| formula | space group | system | theory | remark | result | experiment |
|---|---|---|---|---|---|---|
| Cu2In5GaP4S4 | I-42m, No. 121 | - | SOGGA11 | - | ΔHf -0.29 eV per atom | - |
| Sr2CoNbO6 | Fm-3m, No. 225 | - | r2SCAN+U | - | root-mean-square displacement of Sr along one axis at 298 K 0.078 angstrom; root-mean-square displacement of Co along one axis at 298 K 0.047 angstrom; root-mean-square displacement of Nb along one axis at 298 K 0.051 angstrom; root-mean-square displacement of O along one axis at 298 K 0.083 angstrom | - |
| CuSnO3 | Ibca, No. 73 | - | r2SCANh | - | cell volume per atom 11.5 Å3/atom | - |
| ZnSnP2 | P-4m2, No. 115 | holes in the valence band | HSE06 + spin-orbit coupling | - | max. power factor/τ (Seebeck magnitude ≥ 100 μV/K, T = 300 K) 13 ×10¹⁰ W/(m K² s) | - |
| tetragonal HfO2 | - | +2.4% biaxial strain in the (100) plane | r²SCAN | - | cell volume per atom 11.4 Å3/atom | unstrained HfO2 (P21/c): volume 11.53 Å³/atom (diffraction) |
| CHAgO2 | Pccn, No. 56 | - | r2SCAN+rVV10 | - | me*[010] 1.3 mₑ; me* along a 2.1 mₑ; effective electron mass in the c direction 3.3 mₑ | - |
| YSc3(BO3)4 | P-1 | (010) surface, ending in O over O and Sc2B2O2, from the bulk band edges | HSE | - | surface ionization potential (IP) 8.29 eV | - |
| TaPt | Pmma | - | r²SCAN | - | lowest optical phonon frequency at Γ (imaginary shown as negative) 56.59 cm⁻¹ | - |
| Zn2GeSiAs4 | I-42m, No. 121 | at 600 K | r²SCAN | - | median mean free path of heat-carrying phonons 100 nm; median heat-carrier speed 2.6 km/s; median relaxation time of heat-carrying phonons 37 ps | - |
| K2FeO4 | Pnma, No. 62 | - | r2SCAN+U | - | Pugh's ductility index (B/G) 2.04; longitudinal sound velocity vL 4.24 km/s; S-wave velocity VS 2.31 km/s; mean sound velocity vm 2.58 km/s; Debye temperature TD 303 K; minimum lattice thermal conductivity κ_min 0.77 W/(m K) | - |
| Sc2IrIn8 | P4/mmm | - | r²SCAN | - | volume-normalised absorption cross-section of a small spherical particle in water over 400–700 nm 13 μm²/μm³; volume-normalised absorption cross-section of a small spherical particle in water over 700–1350 nm 4.0 μm²/μm³ | - |
| Ti5Fe4Co | P4/mmm | - | r²SCAN | - | intraband plasma frequency 3.59 eV; rms Fermi velocity ⟨v_F²⟩^(1/2) 3.90 ×10⁵ m/s; resistivity–mean free path product (ρλ) 16.3 ×10⁻¹⁶ Ω m²; ħω_p,min 3.59 eV; ωp,max 3.60 eV; product of resistivity and electron mean free path along the most favourable axis 16.2 ×10⁻¹⁶ Ω m² | - |
| LaZnPO | R-3m | - | r²SCAN | - | calculated Eg^dir 1.45 eV | LaZnPO (P4/nmm): band gap 1.5 eV (approximate) |
| BiCuO3 | P21/c, No. 14 | - | r²SCAN | - | C44 31.0 GPa; C55 38.4 GPa; C66 41.3 GPa; C15 14.4 GPa; C25 -10.2 GPa; C35 19.6 GPa | - |
| MoPtNi2 | Pnma | Au substituting for Pt, 1 in 8 | r²SCAN | - | density of states within about 0.4 eV of the Fermi energy 0.741 states/eV per atom | - |
| La2Ni3PtAs4 | P-4m2, No. 115 | - | r²SCAN | - | first-neighbor distance r(Ni–As) 2.40 angstrom; first-neighbor distance r(Pt–As) 2.52 angstrom; first-neighbor distance r(La–As) 3.19 angstrom | - |
| ZrAu4Al3 | R-3m, No. 166 | - | r²SCAN | - | ε″ (interband, 0.5 eV) 67; ε″ (interband, 0.75 eV) 62; ε″ (interband, 1 eV) 40; ε″ (interband, 1.25 eV) 35; ε″ (interband, 1.5 eV) 32; ε″ (interband, 2 eV) 26 | - |
| Fm-3m Pb(100) on Fd-3m Si(100) | - | - | r2SCAN+rVV10 | - | shortest film–substrate distance 2.82 angstrom; interface dipole Δ -1.12 eV | - |
| non-crystalline As30Te56Se14 (at.%) | - | - | r2SCAN+rVV10 | a learned potential made the glass; this method failed its lab check; its conductivities tend to be low | kAF (T = 600 K) 0.136 W/(m K) | - |
| Os(0001) on InTaO4(010) (wolframite structure) | - | - | r2SCAN+rVV10 | this method failed a lab check: a work of adhesion's change between two substrates | work of separation 1.84 J/m^2; min(W_sep, 2γ_metal) 1.84 J/m^2; angle of contact 120 degrees | - |
| CaIrB | P-6m2 | - | r²SCAN | - | real part of the dielectric function at 633 nm 7.7; dielectric loss factor ε″ at 633 nm wavelength 5.9 | - |
| NbO2 (101) | I41/a, No. 88 | top layer 2 O, then 2 O and Nb | r²SCAN | - | azimuthally averaged tensile surface stress -0.7 N/m | - |
| Tl6SnBr8 | R-3, No. 148 | - | r2SCAN+rVV10 | - | electron effective mass in the ab plane 0.92 mₑ; effective electron mass in the c direction 0.71 mₑ | - |
| MgNbFe4 | F-43m, No. 216 | - | r²SCAN | - | unscreened intraband plasma energy 3.04 eV; lowest plasmon energy ħω_pl 16.72 eV; absorptance averaged over the solar spectrum in the opaque limit 40 %; daylight transmittance of a 10 nm film 19 %; mean interband ε″ (800–2500 nm) 50 | - |
| NiTaO4 | I41md, No. 109 | - | r²SCAN | - | largest local moment 0.97 μB; saturation magnetic polarisation Js 0.18 T; magnetic energy difference ΔE = E_other − EFM (lowest-energy other order) 28 meV per magnetic atom | - |
| EuFe2As2 | I4/mmm | - | r²SCAN | - | first-neighbor distance r(Fe–As) 2.42 angstrom; first-neighbor distance r(Eu–As) 3.24 angstrom | - |
| LaMg9Zn3 | C2/m, No. 12 | - | r²SCAN | - | C44 48.2 GPa; C55 32.1 GPa; C66 35.4 GPa; C15 0.8 GPa; C25 -4.9 GPa; C35 2.8 GPa | - |
| Au7Si2 | P-3m1, No. 164 | - | HSE | - | density of states within about 0.2 eV of the Fermi energy 0.224 states/eV per atom | - |
| In2TeO6 | P321 | Nd on In's site, site 3e at 0.37 0 0, in the growth that favours it most | r2SCAN with HSE06 band edges | - | defect formation energy at mid-gap 0.24 eV | - |
| Ca2NiRuGe2 | P-4m2, No. 115 | - | r²SCAN | - | orbital-resolved DOS at EF for Ca 3d (eV⁻¹ per Ca atom) 0.52; orbital-resolved DOS at EF for Ni 3d (eV⁻¹ per Ni atom) 0.39; orbital-resolved DOS at EF for Ru 4d (eV⁻¹ per Ru atom) 0.78; orbital-resolved DOS at EF for Ge 4s (eV⁻¹ per Ge atom) 0.033; orbital-resolved DOS at EF for Ge 4p (eV⁻¹ per Ge atom) 0.35 | - |
| V2GaC | R-3m | - | PET-MAD-S 1.6 (machine-learned potential) | - | ΔHf -0.57 eV per atom | - |
| Li2ZnW2O8 | P-1, No. 2 | - | r²SCAN | - | vibrational free energy at 50 K 72 meV atom⁻¹; vibrational free energy at 100 K 71 meV atom⁻¹; vibrational free energy at 200 K 62 meV atom⁻¹; vibrational free energy at 298 K 47 meV atom⁻¹; vibrational free energy at 600 K -35 meV atom⁻¹; vibrational free energy at 1000 K -199 meV atom⁻¹ | - |